DFT results

| Compound | Symmetry | Case | Theory | Remark | Result | lab value |
|---|---|---|---|---|---|---|
| Sc$_2$TaNbO$_8$ | Pnc2 | +1.2% (001) biaxial strain | HSE06 | - | calculated direct band gap 4.519 eV | - |
| GaAlB$_2$N$_4$ | Cm | - | TM | - | reciprocal of the direction-averaged inverse hole effective mass 0.811 m0 | - |
| VOI$_2$ | Immm | - | r2SCAN+U+rVV10 | - | V-site V$_{zz}$ -12.1 ×10²¹ V/m²; V quadrupolar asymmetry parameter η$_Q$ 0.01; abs(C$_Q$) for V 15.2 MHz; highest NQR transition frequency for V 3.26 MHz; O-site V$_{zz}$ -1.40 ×10²¹ V/m²; O quadrupolar asymmetry parameter η$_Q$ 0.07 | - |
| ZrSnO$_4$ | Cmmm | - | GW (G0W0@r2SCAN) | - | calculated electronic band gap 4.36 eV | - |
| 2H delafossite AgAlO$_2$ | - | -1.2% (11$\bar{2}$0) biaxial strain | TPSS | - | mean atomic volume 11.0 Å³ per atom | unstrained AgAlO2 (P63/mmc): volume = 11.09 Å³/atom (diffraction) |
| Rb$_2$AsOF$_5$ | I4mm | -0.5% (110) biaxial strain | HSE06+BSE | - | E$_B$ of the lowest-lying direct exciton 2.916 eV | - |
| NiCO$_4$ | P2$_1$ | - | HSE06 | - | largest magnitude of the magnetisation integrated over one Ni-centred atomic sphere 1.71 μ_B; largest magnitude of the magnetisation integrated over one O-centred atomic sphere 0.58 μ_B | - |
| MgMoCu$_2$ | P4/mmm | - | PET-OMat-S (machine-learned potential) | - | formation energy per atom 0.13 eV/atom | - |
| WC(10$\bar{1}$0) [P$\bar{6}$m2] on top of TaP(001) [I4$_1$md] | - | - | r2SCAN+rVV10 | - | shortest nearest-neighbour distance across the interface 2.03 Å | - |
| H$_2$TeO$_4$ | P2$_1$/c | - | r2SCAN+D4 | - | mean atomic volume 9.3 Å³ per atom | - |
| C$_2$H$_8$N$_5$O$_3$P | P2$_1$/c | - | r2SCAN+rVV10 | - | out-of-plane hole effective mass (⊥ ab) 1.6 m0; hole eff. mass (b direction) 5.1 m0; m$_h$* along a 6.7 m0 | - |
| K$_2$PdO$_3$ | P6$_3$/mcm | - | r2SCAN | - | K-site V$_{zz}$ 1.68 ×10²¹ V/m²; K quadrupolar asymmetry parameter η$_Q$ 0.00; abs(C$_Q$) for K 2.45 MHz; highest NQR transition frequency for K 1.22 MHz; O-site V$_{zz}$ -14.5 ×10²¹ V/m²; O quadrupolar asymmetry parameter η$_Q$ 0.22 | - |
| AlZrZnSn | Pmmm | - | PET-MAD-S 1.6 (machine-learned potential) | - | mean atomic volume 18.6 Å³ per atom | - |
| scacchite (MnCl$_2$) | R$\bar{3}$m | - | r2SCAN+U+rVV10 and HSE06 | - | static relative permittivity 6.5 | - |
| AgBiCr$_2$O$_8$ | I$\bar{4}$ | N$_\text{O}$, 8g site at (0.13, 0.74, 0.83) | r2SCAN with HSE06 band edges | By its imaginary polar vibration the perfect crystal would distort at 0 K, and these numbers are for the undistorted form | emission linewidth at 300 K for electron capture by the 0 charge state 0.47 eV | - |
| CsOH | Pnma | holes | HSE06 with spin–orbit coupling | - | Seebeck coefficient at 900 K and a carrier concentration of 1e+18 cm⁻³ 903 μV/K; Seebeck coefficient at 900 K and a carrier concentration of 1e+19 cm⁻³ 705 μV/K; Seebeck coefficient at 900 K and a carrier concentration of 1e+20 cm⁻³ 506 μV/K; Seebeck coefficient at 900 K and a carrier concentration of 1e+21 cm⁻³ 308 μV/K | - |
| Nb$_2$Ni$_3$Si | P6$_3$/mmc | (10$\bar{1}$1)-oriented surface | r2SCAN | - | electron work function 4.02 eV | - |
| Ga$_2$Te$_3$ | P6$_1$ | - | PBEsol | - | average electron effective mass 0.21 m0 | Ga2Te3 (α, cubic, F-43m): electron mass = 0.39 m_e |
| NbRuAs | F$\bar{4}$3m | - | r2SCAN | - | mean atomic volume 17.4 Å³ per atom | - |
| ZnCo$_2$Se$_4$ | Fd$\bar{3}$m | electron transport | r2SCAN with spin–orbit coupling | The undoped crystal's own electrons and holes change the coefficient by 10 μV/K or more up to 10¹⁸ per cm³ at 300 K, up to 10¹⁹ at 600 K and up to 10²⁰ at 900 K, and the second set's often at heavier doping and lower temperature too. Those values hang on the gap, and on giving electrons and holes the same relaxation time. r2SCAN usually makes a gap too narrow. HSE06 gives these bands a gap of 0.91 eV | Seebeck coefficient at 300 K and a carrier concentration of 1e+18 cm⁻³ -594 μV/K; Seebeck coefficient at 300 K and a carrier concentration of 1e+19 cm⁻³ -412 μV/K; Seebeck coefficient at 300 K and a carrier concentration of 1e+20 cm⁻³ -227 μV/K; Seebeck coefficient at 300 K and a carrier concentration of 1e+21 cm⁻³ -89 μV/K | - |
| Mo(110)–1L-ZrSe$_3$ interface | - | - | r2SCAN+rVV10 | the sheet didn't stay whole | work of separation without relaxation 2.38 J m-2; monolayer–substrate separation 2.31 Å; contact work function 4.73 eV; change in E$_{vac}$ after adding the 2D layer 0.192 eV | - |
| BaCu$_2$HfS$_4$ | I222 | keeping the BaCu$_2$HfSe$_4$ lattice | PBEsol | - | min. optical phonon freq. at Γ (imag. as negative) 16.99 cm⁻¹; ⟨ε$_∞$⟩ 6.059; static refractive index n(0) averaged over directions 2.462 | - |
| MnZr$_2$TaO$_8$ | C2/m | - | r2SCAN+U | - | average on-site IFC (Mn) 255 N/m; average on-site IFC (Zr) 324 N/m; average on-site IFC (Ta) 431 N/m; average on-site IFC (O) 205 N/m | - |
| Rb$_3$Tl$_3$CoF$_8$ | R$\bar{3}$m | - | r2SCAN+U | - | N$_V$ (300 K) 9.3e+20 cm⁻³; E(VB) − E(VB−1) in the spin channel of the valence-band maximum 0.00 eV; absolute VBM↑–VBM↓ separation 0.83 eV | - |